Computed values

MgCoAs2O7 (P2_1/c) by r2SCAN+U -> hull distance 4 meV per atom, mass density 4.29 g cm⁻³
TiNbSn (Cmcm) by r2SCAN -> magnetization M 0.00 μB/atom
La2InGa (Fm-3m) by r2SCAN -> average Bader volume per La atom 25.7 Å3, average Bader volume per In atom 34.1 Å3, average Bader volume per Ga atom 30.7 Å3
CdAlSbTe (R3m), temperature: 600, carriers: electrons, doping: 19 by phonons at Γ and the response to a field (r2SCAN+rVV10) -> εs (AMSET input) 11.2, effective polar-optical-phonon (POP) energy 23 meV
MgHg2CdSe4 (I-42m) by G0W0@r2SCAN -> onset of fast impact ionization (II) by conduction electrons in one-shot GW 6.87 eV, computed G0W0 band gap used for the impact ionization rates 1.25 eV, G0W0 onset of fast hole-initiated impact ionisation 3.9 eV, electron lifetime τ(Ec + 15 eV) from G_0W_0 0.64 fs
Cu2InO4 (R-3m) by r2SCAN -> shear modulus of elasticity 48 GPa, Young's modulus 131 GPa
NaBaBi (P-62m), conduction-band electrons by HSE06 + SOC -> absolute Seebeck coefficient S(T = 600 K) at doping level N = 1e+18 cm⁻³ -270 μV K⁻¹, absolute Seebeck coefficient S(T = 600 K) at doping level N = 1e+19 cm⁻³ -118 μV K⁻¹, absolute Seebeck coefficient S(T = 600 K) at doping level N = 1e+20 cm⁻³ -89 μV K⁻¹
Mg2Sn2AsP3 (C2) by HSE06 -> computed bandgap energy 1.87 eV
Cs2BaUSe4 (P2/m) by r2SCAN+rVV10 -> E_VBM − E_VBM(opposite spin) 0.93 eV, E_CBM(opposite spin) − E_CBM 0.99 eV
P6_3/mcm Zr5Si3 (10-10)/P4_2/ncm AuBr (001) interface by r2SCAN+rVV10 (remark: this method failed a lab check: work of separation) -> work per unit area to separate the interface into two free surfaces 2.56 J m⁻²
Sc6SbSe5 (C2/m) by r2SCAN -> bulk modulus B0 84 GPa
Y2InCl7 (Pnma) by r2SCAN+rVV10 shifted to the HSE06 gap -> na(589 nm) 1.93, n (E ∥ b, λ = 589 nm) 1.97, RI at 589 nm (along c) 1.95
Mg2CdS3 (Cmc2_1) by r2SCAN+rVV10 -> bulk modulus B0 61 GPa
Nb2FeRuAs2 (Pm) by r2SCAN -> shear modulus of elasticity 86.3 GPa, Young's modulus 226 GPa, Poisson's ratio 0.31, mass density 8.36 g cm⁻³, bulk modulus 199 GPa, universal anisotropy index A^U 0.02
V6InGa (Pm-3) by HSE06 -> computed bandgap energy 0.00 eV
PdCu (R-3m), under an applied pressure of 6 GPa by r2SCAN -> computed bandgap energy 0.00 eV; vs expt.: PdCu (Pm-3m) at ambient pressure: band gap = 0 eV (metallic, no gap)